DFT results

## niobium selenide Nb₂Se₉ (No. 2)
r2SCAN+rVV10 results
ΔEf: -0.6 eV atom⁻¹

## C₂N₃Tl (No. 63)
optB86b-vdW results
ΔEf: 0.2 eV atom⁻¹

## BrLuS (No. 59)
r2SCAN results
ΔEf: -2.2 eV atom⁻¹

## Li-Sc-Pd-Pt compound LiScPdPt (No. 216)
PBEsol results
ΔEf: -0.8 eV atom⁻¹

## Ca2Pd3B (R-3m)
r2SCAN results
ΔEf: -0.4 eV atom⁻¹

## ordered Cs₀.₅Na₀.₅ (No. 216)
PBE results
ΔEf: 0.2 eV atom⁻¹

## Ba2LuTaO6 (Fm-3m)
HSE06 results
ΔEf: -3.3 eV atom⁻¹

## titanium aluminum carbide Ti₃AlC (No. 221)
PBEsol results
ΔEf: -0.6 eV atom⁻¹

## phosphorus oxynitride (No. 119)
r2SCAN results
ΔEf: -1.3 eV atom⁻¹
expt.: PON (alloy, I-42d): formation enthalpy = -371.7 kJ/mol, or -1.284 eV/atom (298 K, high-temperature solution calorimetry in sodium molybdate melt)

## CsBaBr3 (Cmcm)
r2SCAN results
ΔEf: -2.3 eV atom⁻¹

## strontium tin sulfide SrSnS₂ (No. 9)
rev-vdW-DF2 results
ΔEf: -1.4 eV atom⁻¹

## lithium zinc uranium oxide Li₂ZnUO₄ (No. 8)
r2SCAN+U results
ΔEf: -2.5 eV atom⁻¹

## Ge₂LiN₃ (No. 36)
PBEsol results
ΔEf: -0.4 eV atom⁻¹

## Ag₂BeO₄Si (No. 82)
PBEsol results
ΔEf: -1.8 eV atom⁻¹

## RbCuCdS2 (I-4m2)
r2SCAN results
ΔEf: -0.8 eV atom⁻¹

## C15 TaV2 (Fd-3m)
PET-MAD-S 1.6 (machine-learned potential) results
ΔEf: -0.1 eV atom⁻¹

## lithium mercury tin selenide Li₂HgSnSe₄ (No. 121)
HSE06 results
ΔEf: -0.8 eV atom⁻¹

## rubidium sodium bismuth chloride Rb₂NaBiCl₆ (No. 225)
r2SCAN+rVV10 results
ΔEf: -1.9 eV atom⁻¹

## zirconium ruthenium antimonide ZrRuSb (No. 216)
r2SCAN+rVV10 results
ΔEf: -0.7 eV atom⁻¹

## C₃Ge₂Zn₂ (No. 160)
PBE results
ΔEf: 0.8 eV atom⁻¹

## Cs4Mn3V4O15 (R3)
r2SCAN+U results
ΔEf: -2.3 eV atom⁻¹

## LaNi2Sn2 (P4/nmm)
r2SCAN results
ΔEf: -0.6 eV atom⁻¹

## SrInAsO (P63mc)
r2SCAN results
ΔEf: -1.7 eV atom⁻¹

## barium hafnium niobium nitride Ba₂HfNbN₄ (No. 99)
r2SCAN results
ΔEf: -1.4 eV atom⁻¹

## titanium vanadium carbide TiVC₂ (No. 123)
r2SCAN results
ΔEf: -0.8 eV atom⁻¹

## strontium iron nitride Sr₂FeN₂ (No. 139)
r2SCAN results
ΔEf: -0.6 eV atom⁻¹

## CoSiSb (Pmn21), no spin
r2SCAN results
ΔEf: 0.1 eV atom⁻¹

## B2 PtSc
PBEsol results
ΔEf: -1.2 eV atom⁻¹
expt.: formation enthalpy = -209.6 kJ/mol

## Li2Mn3V2Cl12 (C2/m)
PBE results
ΔEf: -1.3 eV atom⁻¹

## niobium phosphide NbP₃ (No. 62)
r2SCAN results
ΔEf: -0.4 eV atom⁻¹

## H₃I₄NP₂ (No. 1)
PBE+D3 results
ΔEf: -0.1 eV atom⁻¹

## LiSbO3 (C2/m)
r2SCAN results
ΔEf: -1.8 eV atom⁻¹